Compound  Symmetry  Case  observed  Theory  Result
cubic rubidium oxide (100)/cubic lead selenide (100) interface  -  -  -  r²SCAN+rVV10  work of interfacial separation 0.34 J/m^2; shortest nearest-neighbour distance across the interface 3.46 angstrom
Mg<sub>5</sub>VO<sub>6</sub>  C2/m  F<sub>i</sub><sup>0</sup>, 36-atom cell  -  r²SCAN+D3(BJ)  total magnetic moment per cell 8 μB; maximum atom-resolved spin moment 2.346 μB
GeSi<sub>7</sub>O<sub>16</sub>  Immm  -  -  r2SCAN  G-modulus 214 GPa; E 518 GPa
Ti<sub>17</sub>Si<sub>7</sub>  I422  -  -  r2SCAN  enthalpy of formation -0.57 eV atom⁻¹
CaZnGeSe4  I-4  -  -  PBEsol  m<sub>h</sub>* (harmonic average over directions) 0.909 m_e; shear modulus (VRH average) 6.86 GPa; E<sub>VRH</sub> 18.57 GPa; C<sub>11</sub> 55.11 GPa; C<sub>12</sub> 15.66 GPa
A15 V<sub>3</sub>Si  Pm-3n  -  volume = 13.24 Å³/atom (diffraction)  BLYP  atomic volume 13.4 Å3/atom
MnNiSb<sub>6</sub>  C2/m  -  -  r2SCAN  absolute value of the nuclear quadrupole coupling constant of nickel 5.13 MHz; highest nuclear quadrupole resonance frequency of nickel 2.66 MHz
Fe<sub>3</sub>Br<sub>8</sub>  C2/m  -  -  r²SCAN+U+rVV10  net spin moment 0.00 μB per atom
Cs<sub>2</sub>VBr<sub>4</sub>Cl<sub>2</sub>  Fmmm  -  -  r²SCAN+U+rVV10 shifted to the HSE06 gap  theoretical E<sub>onset</sub> − E<sub>g</sub> 0.46 eV; direct optical absorption onset E<sub>onset</sub> at 10 μm⁻¹ 2.14 eV; α<sub>dir</sub>(589 nm) 4.7 per μm; photovoltaic efficiency limit of a 0.5 μm film from direct optical transitions 17.6 %
cubic perovskite SrSnO<sub>3</sub>  -  -  SrSnO3 (orthorhombic, Pnma): density = 6.56 g/cm³ (powder, X-ray density)  r2SCAN  energy above the convex hull 35 meV per atom; cohesive energy per atom 5.16 eV atom⁻¹; mass density 6.31 g/cc; E<sub>form</sub> (SOC) -2.442 eV atom⁻¹
Rb<sub>2</sub>YbCdAs<sub>2</sub>  P-4m2  -  -  r²SCAN+rVV10  conduction-band density-of-states effective mass 0.65 m_e; conduction-band effective DOS at 300 K 1.3e+19 cm^-3; CB1–CB2 separation 0.65 eV; energy offset between the first and second valence bands 0.00 eV
Y<sub>2</sub>PtCuAl<sub>4</sub>  Amm2  -  -  r2SCAN  average QTAIM atomic volume of Y 15.9 Å3; average QTAIM atomic volume of Pt 35.9 Å3; average QTAIM atomic volume of Cu 24.9 Å3; average QTAIM atomic volume of Al 13.9 Å3
C<sub>17</sub>H<sub>14</sub>FNO<sub>3</sub>  P2<sub>1</sub>  -  -  r²SCAN+rVV10  energy above the convex hull 235 meV per atom; cohesive energy per atom 5.17 eV atom⁻¹; mass density 1.43 g/cc
C<sub>7</sub>H<sub>14</sub>ClN<sub>10</sub>O<sub>6</sub>Pr  P-1  -  -  r²SCAN+rVV10 shifted to the HSE06 gap  refractive index in the long-wavelength limit 1.70; high-frequency dielectric constant ε<sub>∞</sub> 2.89; real part of the complex refractive index at 589 nm 1.72; long-wavelength Δn 0.198; birefringence at 589 nm 0.213; Abbe number 43
Ba<sub>6</sub>Ga<sub>2</sub>O  P2<sub>1</sub>/c  -  -  Boltzmann equation in r²SCAN  Wigner coherence term as a fraction of the total lattice thermal conductivity at 300 K (r2SCAN, Boltzmann transport) 18.15 %; mean fractional phonon linewidth ⟨Γ/ω⟩ at T = 300 K from r²SCAN 5.3 %
AlSiS  R-3m  -  -  rev-vdW-DF2  lowest q = 0 optical phonon frequency ν<sub>opt</sub> (minus sign if imaginary) 75.29 1/cm; average lattice thermal conductivity at 300 K 24.86 W/(m K); κ<sub>L</sub> perpendicular to c at 300 K 35.55 W/(m K); κ<sub>L</sub> along the c axis at 300 K 3.501 W/(m K); mean phonon thermal conductivity κ<sub>ph</sub> at 300 K, excluding phonon-isotope scattering 25.38 W/(m K)